Experiment gives Ni2P (P-62m) a resistivity of 32 μΩ cm (293 K).
Task: estimate the r²SCAN result for dinickel phosphide (Ni2P) (Fm-3m).
Answer: resistivity at 300 K 10.1 μΩ cm

Q: What does GGA-PBEsol give for Nb3W2Mo (Amm2)?
A: The resistivity at 300 K is 5.0 μΩ cm.

Task: estimate the GGA-PBEsol result for PdInSn (Cmmm).
Answer: resistivity at 300 K 19.2 μΩ cm

In experiments on unstrained PtCoO2 (delafossite, R-3m), the resistivity is 2.1 μΩ cm (single crystal, in the basal plane, 295 K, four-probe a.c. transport).
Task: estimate the r²SCAN result for delafossite PtCoO2 (+2.25% shear strain between [0001] and [11-20]).
Answer: resistivity at 300 K 3.5 μΩ cm